Computed values

r2SCAN+D3(BJ) run on Bi3InS6 in Cmc21 finished: theoretical widest gap near the Fermi level = 1.770 eV, theoretical gap between filled and empty levels = 1.770 eV
r2SCAN run on Al5PdRh4 in P4/mmm finished: electrons per atom (filled shells, Rh 4d) = 8.5, band centre from the Fermi level (filled shells, Rh 4d) = -3.43 eV, electrons per atom (filled shells, Pd 4d) = 9.4, band centre from the Fermi level (filled shells, Pd 4d) = -4.15 eV, electrons per atom (filled shells, Al 3p) = 2.1, band centre from the Fermi level (filled shells, Al 3p) = -4.67 eV
HSE06 run on ordered MgSiAs1.5P0.5 in C2 finished: theoretical least direct gap = 1.83 eV, theoretical band gap with spin-orbit coupling = 1.80 eV
r2SCAN run on Sr2PdPtO6 in R-3 finished: electronic permittivity = 19.2, ionic permittivity = 32.1, refractive index = 4.39, birefringence = 0.226, reflectance below the gap = 0.395, electronic polarisability = 25.5 Å³ per formula unit
PET-OMAD-S (machine-learned potential) run on alpha-Ti in P63/mmc, under biaxial strain of +1% in the (10-10) plane finished: volume = 16.9 Å³/atom; vs measured: unstrained Ti (P63/mmc): volume 17.66 Å³/atom (diffraction)
r2SCAN shifted to the HSE06 gap run on Ag2Se2O7 in P-1 finished: refractive index at 589 nm (at 50° from c) = 1.97, refractive index at 589 nm (at 25° from b) = 1.98, refractive index at 589 nm (nearly perpendicular to the bc plane) = 1.99
SG4 run on TiCdN2 in Pna21 finished: mean electron mass = 1.53 m_e
BEEF-vdW run on Bi3O4I in P4/mmm finished: elastic Debye temperature = 229.2 K
r2SCAN with spin–orbit coupling run on inverse spinel SnMg2O4 in Imma, electron carriers finished: Seebeck coefficient at 600 K (doping 1e+18 per cm³) = -441 μV/K, Seebeck coefficient at 600 K (doping 1e+19 per cm³) = -248 μV/K, Seebeck coefficient at 600 K (doping 1e+20 per cm³) = -90 μV/K
r2SCAN run on PbCd2GeP4 in I-4 finished: volume = 24.7 Å³/atom
r2SCAN with spin–orbit coupling run on Sn2BaO3 in C2/c finished: undoped Seebeck coefficient with scattering by density of states (900 K) = -22 μV/K
HSE06 run on Zn2GaMg in Pmma, +2% uniaxial strain along [001] finished: density of states within about 0.2 eV of the Fermi level = 0.278 states/eV per atom, energy relative to the unstrained cell = 2.237 meV/atom, uniaxial stress, positive in tension = 2.079 GPa